First-principles data

hybrid DFT (HSE06) gives Li4BN2(N3) (No. 65) a computed least direct gap of 3.25 eV.
DFT-PBEsol predicts that MgGeN2 (magnesium germanium nitride) (No. 166) has a lowest optical phonon at the zone centre (negative if imaginary) of 217.1 cm⁻¹, a mean electronic relative permittivity of 6.351, a long-wavelength refractive index (mean over directions) of 2.520 and a birefringence (extraordinary less ordinary index) of -0.209.
r2SCAN+U gives Ca2CrSbO6 (No. 11) a largest atomic moment of 2.42 μB, a magnetisation of 0.00 T and a lead of parallel spins over the best other order of -15 meV per magnetic atom. As measured, Ca2CrSbO6 (P21/c) has an ordered moment of 2.564 μB (for Cr, 2 K, neutron powder diffraction) and a saturation moment per atom of 0.236 μB (powder, 5 K, magnetometry).
HSE06@PBE gives AlB2As3 (I-4m2) a computed smallest direct gap of 1.381 eV.
DFT-PBEsol gives B2 RuHf (No. 221) an elastic constant C44 of 85.21 GPa, a Poisson's ratio (Hill average) of 0.291, a longitudinal speed of sound in a polycrystal of 5.016 km/s, a transverse speed of sound in a polycrystal of 2.723 km/s and an elastic Debye temperature of 355.9 K.
r2SCAN, from the optical spectrum gives MgPd2Sn (No. 225) a plasma energy of the free electrons of 7.56 eV.
DFT (r2SCAN) predicts that SrNiGe2 (No. 63) has a mean absorption of a small sphere in water from 700 to 1350 nm of 8.8 μm² per μm³ and a mean absorption of a small sphere in water from 400 to 700 nm of 20.4 μm² per μm³.
a calculation of effective masses (r2SCAN on HSE06's structure, without spin-orbit coupling) gives Sr3SnSeS3 (No. 31) a distance from the holes' edge to the other spin's of 0.00 eV and a mean mass of the heavier carrier in r2SCAN of 0.22 mₑ.
DFT (r2SCAN) predicts that ScFeH4 (No. 123) has a volume of 7.4 Å³/atom.
DFT-PBEsol gives TiMoC (No. 119) a phonon-limited resistivity at 300 K of 42.3 μΩ cm.
DFT (LDA) predicts that Zr3NbN4 (No. 221) has a density of states within about 0.2 eV of the Fermi level of 0.397 states/eV per atom.
r2SCAN+rVV10 gives MnAlSb2O6 (No. 1) a density of 4.88 g/cm³, an energy above competing phases of 36 meV/atom and a cohesive energy of 5.06 eV/atom.
DFT-PBEsol gives the (11-20) TaNbCN surface (No. 156) (7.5 Å thick) a density of states within about 0.2 eV of the Fermi level of 0.659 states/eV per atom.
HSE06+D3 gives CaMgSbBr (No. 164) a volume of 28.7 Å³/atom.
LDA, of the electrons alone, at long wavelengths predicts that BaP2O5F2 (No. 5) has a refractive index of 1.646 and a birefringence of 0.073.
r2SCAN predicts that GaAs with Zn impurities at 10^19.55 cm⁻³, grown at 1000 °C under conditions corresponding to 0.6 on a scale from anion-poor (0) to anion-rich (1) has a log10 of the holes per cm³ of 19.55, an acceptor level of 0.0222 eV, a log10 of the solubility per cm³ of 20.79 and a supersaturation of -0.757 eV.